{"formula": "ZrSn2F8", "sg": "C2/m", "xc": "r2SCAN+rVV10", "energy above hull [meV/atom]": 75, "cohesive energy [eV/atom]": 4.94, "density [g/cm³]": 5.38, "formation energy with spin-orbit coupling [eV/atom]": -3.112}
{"formula": "NdCu2Ge2", "sg": "I4/mmm", "case": "neutral Nd vacancy, Nd-rich", "xc": "r²SCAN", "unrelaxed formation energy [eV]": 4.60, "change of net moment without 4f moments [μB]": 0.0}
{"formula": "NbRh3Al2", "sg": "P4/mmm", "xc": "r²SCAN", "bulk modulus [GPa]": 225}
{"formula": "ZnCo3F8", "sg": "C222", "xc": "r2SCAN+U", "rms displacement along one axis at 0 K (Zn) [Å]": 0.045, "rms displacement along one axis at 0 K (Co) [Å]": 0.044, "rms displacement along one axis at 0 K (F) [Å]": 0.063}
{"formula": "CoPtNi2", "sg": "P4/mmm", "xc": "rSCAN", "remark": "doubtful", "mean Fermi velocity [10⁵ m/s]": 3.246}
{"formula": "Li7SbO6", "sg": "R3", "xc": "r²SCAN", "nearest neighbours (Li–O) [Å]": 1.85, "nearest neighbours (Sb–O) [Å]": 1.99}
{"formula": "TiWMoMn", "sg": "F-43m", "xc": "r²SCAN", "plasma frequency [eV]": 5.14, "rms Fermi velocity [×10⁵ m/s]": 5.14, "resistivity times mean free path [×10⁻¹⁶ Ω m²]": 11.1, "spin polarisation of current [%]": -60}
{"formula": "HgP2", "sg": "C2/m", "xc": "WC", "density of states within about 0.2 eV of the Fermi level [states/eV per atom]": 0.376, "mean Fermi velocity [10⁵ m/s]": 7.570}
{"formula": "alpha-BiB3O6", "sg": "C2", "xc": "HSE06@PBE", "computed band gap [eV]": 5.28, "experiment": "band gap = 4.55 eV (single crystal)"}
{"formula": "Ra2CdNpO6", "sg": "Fm-3m", "xc": "r2SCAN+U", "energy above hull [meV/atom]": 0.0, "density [g/cm³]": 9.06}
{"formula": "La12Cu5Ga", "sg": "Immm", "xc": "r²SCAN", "electrons per atom (filled shells, Ga 4s)": 1.2, "band centre from the Fermi level (filled shells, Ga 4s) [eV]": -5.90, "electrons per atom (filled shells, Ga 4p)": 2.1, "band centre from the Fermi level (filled shells, Ga 4p) [eV]": -1.35}
{"formula": "CsSnSe3", "sg": "P-1", "case": "Se vacancy defect (VSe), lattice site 2i, frac. coords [0.19, 0.62, 0.61]", "xc": "r2SCAN+rVV10 with HSE06 band edges", "remark": "further charges may be stable; From another starting structure this defect rearranged the whole cell, so a lower form exists, its energies are upper limits, and its levels may be wrong", "emission width at 300 K (hole capture at charge -1) [eV]": 0.40}